{"compound": "ScTaAl₂", "space_group": "P4/mmm", "method": "r2SCAN", "log moment slope with log volume": 1.18, "hydrostatic bulk modulus [GPa]": 116}
{"compound": "NaLi₂KI₄", "space_group": "I4̄2m", "method": "PBEsol", "energy of formation [eV/atom]": -1.38}
{"compound": "witherite (barium carbonate)", "system": "at 300 K", "method": "r2SCAN", "median free path (heat carriers) [nm]": 13, "median speed (heat carriers) [km/s]": 2.2, "median lifetime (heat carriers) [ps]": 5.6}
{"compound": "SiGe (12.5% Ge)/SiSn (3.125% Sn) interface grown on Si(110)", "method": "HSE06 + spin-orbit coupling", "electron barrier from the first layer into the second [eV]": -0.060, "hole barrier from the first layer into the second [eV]": -0.008, "theoretical first layer's gap [eV]": 1.016, "theoretical second layer's gap [eV]": 0.948}
{"compound": "Zr₄NiN₂ (100)", "space_group": "Cmcm", "system": "Zr₄NiN₂ termination above Zr₄NiN₂", "method": "r2SCAN", "surface energy [J/m2]": 2.30}
{"compound": "B₅N₃PAs", "space_group": "Imm2", "system": "at 2 GPa", "method": "r2SCAN", "lowest optical phonon at the zone centre (negative if imaginary) [cm⁻¹]": 181.3, "mean lattice thermal conductivity at 300 K [W/(m K)]": 81.73, "mean lattice thermal conductivity at 300 K with a single isotope of each element [W/(m K)]": 85.93}
{"compound": "Y₅Zr", "space_group": "Cm", "method": "r2SCAN", "field gradient Vzz (Zr) [×10²¹ V/m²]": -4.93, "field gradient's asymmetry (Zr)": 0.96, "quadrupole coupling size (Zr) [MHz]": 21.0, "highest NQR line (Zr) [MHz]": 5.58}
{"compound": "Cs₂HfMo₃O₁₂", "space_group": "C2/c", "method": "r2SCAN", "volume [Å³/atom]": 19.6, "measured": "Cs2HfMo3O12 (Cc): volume = 19.41 Å³/atom (diffraction)"}
{"compound": "Sc3BiAsO", "space_group": "P21/m", "method": "r2SCAN", "reflectance (450 nm) [%]": 39, "reflectance (550 nm) [%]": 39, "reflectance (633 nm) [%]": 37, "reflectance (650 nm) [%]": 37}
{"compound": "CaMgB2O5", "space_group": "P21/c", "method": "r2SCAN", "elastic constant (C11) [GPa]": 259, "elastic constant (C12) [GPa]": 61.1, "elastic constant (C13) [GPa]": 101, "elastic constant (C22) [GPa]": 176, "elastic constant (C23) [GPa]": 47.1, "elastic constant (C33) [GPa]": 190}
{"compound": "NaCuTiTeSe₂", "space_group": "P2₁/m", "method": "r2SCAN", "net moment [μB/atom]": 0.00}
{"compound": "Ti2O3", "space_group": "C2/c", "method": "r2SCAN+U", "density [g/cm³]": 4.40, "measured": "Ti2O3 (corundum type, R-3c): density = 4.59 g/cm³ (298 K)"}